First-principles data

1. YFe5P3 (Pnma): DFT-r2SCAN shear modulus 73 GPa, Young's modulus 184 GPa
2. scheelite-type SrMoO4 (I41/a): DFT-r2SCAN shear modulus 35.7 GPa, Young's modulus 92.1 GPa, Poisson ratio 0.29, density 4.69 g/cm³, hydrostatic bulk modulus 72.8 GPa, universal anisotropy index 0.40; vs observed: shear modulus 33 GPa, Young's modulus 87 GPa, Poisson's ratio 0.3, density 4.701 g/cm³ (tetragonal, 298 K), bulk modulus 73 GPa
3. RuPdAl2 (P4/mmm): DFT-r2SCAN shear modulus 105 GPa, Young's modulus 268 GPa, Poisson ratio 0.27, density 7.95 g/cm³, hydrostatic bulk modulus 195 GPa, universal anisotropy index 0.06
4. Fe2Ni3Pd2 (C2/m): DFT-r2SCAN shear modulus 63.0 GPa, Young's modulus 170 GPa, Poisson ratio 0.35, density 9.60 g/cm³, hydrostatic bulk modulus 188 GPa, universal anisotropy index 1.9
5. Sb2Te3 (C2/m): r²SCAN+rVV10 shear modulus 18 GPa, Young's modulus 43 GPa; vs observed: Sb2Te3 (R-3m): shear modulus 18 GPa (polycrystal, 300 K, resonant ultrasound), Young's modulus 45 GPa (polycrystal, 300 K, resonant ultrasound)
6. SrLaInS4 (Pnma): r²SCAN+rVV10 shear modulus 29 GPa, Young's modulus 75 GPa
7. Ca2Pt2In (Immm): DFT-r2SCAN shear modulus 34.8 GPa, Young's modulus 91.5 GPa, Poisson ratio 0.32, density 8.62 g/cm³, hydrostatic bulk modulus 78.7 GPa, universal anisotropy index 0.59
8. CdI2-type nickel dioxide: r²SCAN+U+rVV10 shear modulus 54.5 GPa, Young's modulus 135 GPa, Poisson ratio 0.24, density 5.21 g/cm³, hydrostatic bulk modulus 44.9 GPa, universal anisotropy index 13
9. MgInSn4 (C2/m): DFT-r2SCAN shear modulus 8.2 GPa, Young's modulus 23.2 GPa, Poisson ratio 0.42, density 6.41 g/cm³, hydrostatic bulk modulus 48.0 GPa, universal anisotropy index 14
10. ZrCu2Zn (P6_3/mmc): DFT-r2SCAN shear modulus 56.3 GPa, Young's modulus 148 GPa, Poisson ratio 0.32, density 7.82 g/cm³, hydrostatic bulk modulus 135 GPa, universal anisotropy index 0.12
11. ZrB12 (zirconium dodecaboride) (Fm-3m): DFT-r2SCAN shear modulus 216 GPa, Young's modulus 499 GPa, Poisson ratio 0.15, density 3.63 g/cm³, hydrostatic bulk modulus 239 GPa, universal anisotropy index 0.35; vs observed: density 3.63 g/cm³ (cubic, from X-rays), bulk modulus 234 GPa (from elastic constants measured at low temperature)
12. La8ZnIn2 (C2/m): DFT-r2SCAN shear modulus 12.2 GPa, Young's modulus 32.8 GPa, Poisson ratio 0.34, density 6.52 g/cm³, hydrostatic bulk modulus 34.1 GPa, universal anisotropy index 0.96